{"formula": "rock-salt lead telluride (PbTe)", "sg": "Fm-3m, cubic", "xc": "DFT-PBE", "mean linear thermal expansion coefficient at 300 K [10⁻⁶/K]": 23.43, "mean Grüneisen parameter at 300 K": 2.345, "heat capacity at constant pressure at 300 K [J/(mol K)]": 51.90, "entropy at 298.15 K [J/(mol K)]": 112.64, "measured": "linear thermal expansion coefficient = 19.8 10⁻⁶/K (298 K), Grüneisen parameter = 2.03 (rocksalt, temperature-independent value, diffraction), heat capacity = 50.5 J/(mol K) (298 K), standard entropy = 110 J/(mol K) (altaite, 298.15 K)"}
{"formula": "niobium phosphide (NbP)", "sg": "P-6m2, hexagonal", "xc": "PET-MAD, harmonic (on a structure that the potential relaxed and DFT didn't)", "ratio of the lowest phonon gap's upper edge to its lower (1 if there is no gap) by a learned potential": 1.23, "zero-point energy by a learned potential [meV per atom]": 47.7, "vibrational entropy at 298 K by a learned potential [J/(mol K)]": 45.8, "harmonic heat capacity at 298 K by a learned potential [J/(mol K)]": 43.6}
{"formula": "NiSi2P3", "sg": "Cm, monoclinic", "xc": "PBEsol, quasi-harmonic to first order, at constant pressure, with the electrons' part, if any", "heat capacity at constant pressure at 300 K by PBEsol [J/(mol K)]": 124.2}
{"formula": "Ag2CaMgCl6", "sg": "R-3", "case": "temperature: 300", "xc": "PET-OMAD, anharmonic (SCPH), at 300 K (on a structure that the potential relaxed and DFT didn't)", "volume at 300 K by SCPH in a learned potential [Å³ per atom]": 23.47, "vibrational entropy at 300 K by SCPH in a learned potential [J/(mol K)]": 393}
{"formula": "potassium hydride (KH)", "sg": "Fm-3m, cubic", "xc": "DFT (LDA)", "remark": "doubtful", "mean linear thermal expansion coefficient at 300 K [10⁻⁶/K]": 29.05, "mean Grüneisen parameter at 300 K": 1.032, "heat capacity at constant pressure at 300 K [J/(mol K)]": 37.52, "entropy at 298.15 K [J/(mol K)]": 48.00, "measured": "linear thermal expansion coefficient = 31.9 10⁻⁶/K (295 to 543 K, in situ synchrotron powder XRD), heat capacity = 37.91 J/(mol K)"}
{"formula": "ordered GaP0.5As0.5", "sg": "P3m1, trigonal", "xc": "DFT-PBEsol", "lowest optical phonon at the zone centre (negative if imaginary) [cm⁻¹]": 63.79, "mean linear thermal expansion coefficient at 300 K [10⁻⁶/K]": 5.355, "thermal expansion coefficient across the c axis at 300 K [10⁻⁶/K]": 5.246, "thermal expansion coefficient along the c axis at 300 K [10⁻⁶/K]": 5.573, "mean Grüneisen parameter at 300 K": 0.696, "heat capacity at constant pressure at 300 K [J/(mol K)]": 45.32, "measured": "GaP0.5As0.5 (alloy, F-43m): linear thermal expansion coefficient = 5.91 10⁻⁶/K (lattice constant measurements)"}
{"formula": "SrNiN", "sg": "P42/mmc", "xc": "a learned potential, harmonic, at constant volume, on a structure that the potential relaxed and DFT didn't", "harmonic heat capacity at 298 K by a learned potential [J/(mol K)]": 62.1}
{"formula": "Na4H3F", "sg": "Pm-3m", "xc": "PET-OMAD-S (machine-learned potential)", "remark": "doubtful", "mean linear thermal expansion coefficient at 300 K [10⁻⁶/K]": 31.04, "mean Grüneisen parameter at 300 K": 1.158, "heat capacity at constant pressure at 300 K [J/(mol K)]": 151.28, "entropy at 298.15 K [J/(mol K)]": 167.60}
{"formula": "Bi3Ag4Mg4Sb", "sg": "P-43m, cubic", "xc": "DFT-PBEsol", "mean linear thermal expansion coefficient at 300 K [10⁻⁶/K]": 16.79, "mean Grüneisen parameter at 300 K": 1.829, "heat capacity at constant pressure at 300 K [J/(mol K)]": 299.8, "entropy at 298.15 K [J/(mol K)]": 509.4}
{"formula": "PbBaCl4", "sg": "P4/mmm, tetragonal", "xc": "a learned potential, harmonic, on a structure that the potential relaxed and DFT didn't", "ratio of the lowest phonon gap's upper edge to its lower (1 if there is no gap) by a learned potential": 1, "zero-point energy by a learned potential [meV per atom]": 21.9, "vibrational entropy at 298 K by a learned potential [J/(mol K)]": 260.4}
{"formula": "BiK2CsF6", "sg": "Pmmm, orthorhombic", "xc": "PBEsol, harmonic, at constant volume", "harmonic heat capacity at 298 K by PBEsol [J/(mol K)]": 233}
{"formula": "ordered AlP0.5Sb0.5", "sg": "P-4m2, tetragonal", "xc": "PET-OMAD-S (machine-learned potential)", "lowest optical phonon at the zone centre (negative if imaginary) [cm⁻¹]": 92.09, "mean linear thermal expansion coefficient at 300 K [10⁻⁶/K]": 5.469, "mean Grüneisen parameter at 300 K": 0.711, "heat capacity at constant pressure at 300 K [J/(mol K)]": 43.96, "entropy at 298.15 K [J/(mol K)]": 55.54}
{"formula": "Ta2O3Cl4", "sg": "C2/m, monoclinic", "xc": "r2SCAN+D4, harmonic, at constant volume", "harmonic heat capacity at 298 K by r2SCAN [J/(mol K)]": 189.9}
{"formula": "Hf3Ge", "sg": "Pm-3n", "xc": "PET-OMAD-S (machine-learned potential)", "lowest optical phonon at the zone centre (negative if imaginary) [cm⁻¹]": 68.34, "mean linear thermal expansion coefficient at 300 K [10⁻⁶/K]": 9.363, "mean Grüneisen parameter at 300 K": 1.506, "heat capacity at constant pressure at 300 K [J/(mol K)]": 98.52, "entropy at 298.15 K [J/(mol K)]": 170.68}
{"formula": "GaNi", "sg": "R-3m, rhombohedral", "xc": "DFT-PBEsol", "mean linear thermal expansion coefficient at 300 K [10⁻⁶/K]": 16.94, "mean Grüneisen parameter at 300 K": 2.681, "heat capacity at constant pressure at 300 K [J/(mol K)]": 49.88, "entropy at 298.15 K [J/(mol K)]": 70.12, "measured": "GaNi (Pm-3m): linear thermal expansion coefficient = 15.7 10⁻⁶/K (293 K, provisional recommended values)"}
{"formula": "Sn3InBa", "sg": "I4mm, tetragonal", "xc": "a learned potential, harmonic, on a structure that the potential relaxed and DFT didn't", "ratio of the lowest phonon gap's upper edge to its lower (1 if there is no gap) by a learned potential": 1.18, "zero-point energy by a learned potential [meV per atom]": 16.3, "vibrational entropy at 298 K by a learned potential [J/(mol K)]": 251.5}
{"formula": "Mg3Sb", "sg": "Pm-3m, cubic", "xc": "r2SCAN, harmonic, at constant volume", "harmonic heat capacity at 298 K by r2SCAN [J/(mol K)]": 94.8}
{"formula": "AlCaSiH", "sg": "P3m1, trigonal", "xc": "DFT-PBEsol", "lowest optical phonon at the zone centre (negative if imaginary) [cm⁻¹]": 182.4, "mean linear thermal expansion coefficient at 300 K [10⁻⁶/K]": 14.54, "thermal expansion coefficient across the c axis at 300 K [10⁻⁶/K]": 7.443, "thermal expansion coefficient along the c axis at 300 K [10⁻⁶/K]": 28.75, "mean Grüneisen parameter at 300 K": 1.153, "heat capacity at constant pressure at 300 K [J/(mol K)]": 74.16}
{"formula": "Au2Nb", "sg": "P6/mmm, hexagonal", "case": "element: Au", "xc": "PBEsol, harmonic, at constant volume", "harmonic heat capacity at 298 K by PBEsol [J/(mol K)]": 72.0}
{"formula": "Mn2Li7O6F3", "sg": "R-3, rhombohedral", "xc": "harmonic phonons (r2SCAN+U, with PBEsol+U's Born charges)", "mean phonon frequency by r2SCAN+U [cm⁻¹]": 390, "top of the phonon spectrum by r2SCAN+U [cm⁻¹]": 729, "zero-point energy by r2SCAN+U [meV per atom]": 72.5, "harmonic heat capacity at 298 K by r2SCAN+U [J/(mol K)]": 333}
{"formula": "magnesium oxide (MgO)", "case": "at a pressure of 1.5 GPa", "xc": "DFT-PBEsol", "mean linear thermal expansion coefficient at 300 K [10⁻⁶/K]": 10.37, "mean Grüneisen parameter at 300 K": 1.537, "heat capacity at constant pressure at 300 K [J/(mol K)]": 37.60, "entropy at 298.15 K [J/(mol K)]": 27.38, "measured": "MgO (Fm-3m) at ambient pressure: Grüneisen parameter = 1.54 (300 K, from measured expansion), standard entropy = 6.4 cal/(mol K) (298 K, low-temperature heat capacity); MgO (periclase, Fm-3m) at ambient pressure: linear thermal expansion coefficient = 13 10⁻⁶/K, heat capacity = 8.94 cal/(mol K) (298 K)"}
{"formula": "A15 V3Sb", "sg": "Pm-3n", "xc": "DFT-PBEsol", "lowest optical phonon at the zone centre (negative if imaginary) [cm⁻¹]": 110.5, "mean linear thermal expansion coefficient at 300 K [10⁻⁶/K]": 8.053, "mean Grüneisen parameter at 300 K": 1.738, "heat capacity at constant pressure at 300 K [J/(mol K)]": 93.76, "entropy at 298.15 K [J/(mol K)]": 106.88}
{"formula": "CoScH6", "sg": "C2/m, monoclinic", "xc": "PBEsol, harmonic", "ratio of the lowest phonon gap's upper edge to its lower (1 if there is no gap) by PBEsol": 1.1, "zero-point energy by PBEsol [meV per atom]": 162.9, "vibrational entropy at 298 K by PBEsol [J/(mol K)]": 87.2, "harmonic heat capacity at 298 K by PBEsol [J/(mol K)]": 88.8}
{"formula": "Rh3RuAs12", "sg": "R-3, rhombohedral", "xc": "a learned potential, quasi-harmonic to first order, at constant pressure, on a structure that the potential relaxed and DFT didn't", "heat capacity at constant pressure at 300 K by a learned potential [J/(mol K)]": 368}
{"formula": "ScNaP2Se6", "sg": "P-31c, trigonal", "xc": "a learned potential, harmonic, on a structure that the potential relaxed and DFT didn't", "ratio of the lowest phonon gap's upper edge to its lower (1 if there is no gap) by a learned potential": 1.12, "zero-point energy by a learned potential [meV per atom]": 37.5, "vibrational entropy at 298 K by a learned potential [J/(mol K)]": 327}
{"formula": "SnLaTlCl6", "sg": "P3, trigonal", "xc": "PBEsol, harmonic", "ratio of the lowest phonon gap's upper edge to its lower (1 if there is no gap) by PBEsol": 1, "zero-point energy by PBEsol [meV per atom]": 23.0, "vibrational entropy at 298 K by PBEsol [J/(mol K)]": 382.5, "harmonic heat capacity at 298 K by PBEsol [J/(mol K)]": 216.9}
{"formula": "Ca2TlSbTe4", "sg": "Cmmm, orthorhombic", "xc": "PBEsol, harmonic", "ratio of the lowest phonon gap's upper edge to its lower (1 if there is no gap) by PBEsol": 1, "zero-point energy by PBEsol [meV per atom]": 18.3, "vibrational entropy at 298 K by PBEsol [J/(mol K)]": 373.6, "harmonic heat capacity at 298 K by PBEsol [J/(mol K)]": 195.2}
{"formula": "ordered CaMg0.5Cd1.5", "sg": "P63/mmc, hexagonal", "xc": "a learned potential, harmonic, on a structure that the potential relaxed and DFT didn't", "ratio of the lowest phonon gap's upper edge to its lower (1 if there is no gap) by a learned potential": 1.12, "zero-point energy by a learned potential [meV per atom]": 21.8, "vibrational entropy at 298 K by a learned potential [J/(mol K)]": 126.6}
{"formula": "Cd2CaSb2", "sg": "P-3m1, trigonal", "xc": "PET-OMAD-S (machine-learned potential)", "lowest optical phonon at the zone centre (negative if imaginary) [cm⁻¹]": 44.82, "mean linear thermal expansion coefficient at 300 K [10⁻⁶/K]": 19.22, "thermal expansion coefficient across the c axis at 300 K [10⁻⁶/K]": 19.33, "thermal expansion coefficient along the c axis at 300 K [10⁻⁶/K]": 19.00, "mean Grüneisen parameter at 300 K": 1.703, "heat capacity at constant pressure at 300 K [J/(mol K)]": 125.30}
{"formula": "LuLiSi2O6", "sg": "C2/c, monoclinic", "xc": "PBEsol, harmonic", "ratio of the lowest phonon gap's upper edge to its lower (1 if there is no gap) by PBEsol": 1.03, "zero-point energy by PBEsol [meV per atom]": 84.7, "vibrational entropy at 298 K by PBEsol [J/(mol K)]": 166}
{"formula": "MgRbSb", "sg": "P4/nmm, tetragonal", "case": "temperature: 300", "xc": "self-consistent phonons (a learned potential corrected by r2SCAN+rVV10, on DFT's structure as the potential relaxed it when warm)", "vibrational entropy at 300 K by SCPH in a potential corrected to r2SCAN [J/(mol K)]": 124.8, "temperature from which it is stable by SCPH in a potential corrected to r2SCAN [K]": 0.0}
{"formula": "cubic zirconium nitride (ZrN)", "xc": "PET-OMAD-S (machine-learned potential)", "mean linear thermal expansion coefficient at 300 K [10⁻⁶/K]": 6.695, "mean Grüneisen parameter at 300 K": 1.747, "heat capacity at constant pressure at 300 K [J/(mol K)]": 39.56, "entropy at 298.15 K [J/(mol K)]": 38.12, "measured": "linear thermal expansion coefficient = 7.2 10⁻⁶/K (cubic, 293 to 1273 K), heat capacity = 40.44 J/(mol K) (298.15 K), standard entropy = 38.9 J/(mol K) (cubic, 298 K)"}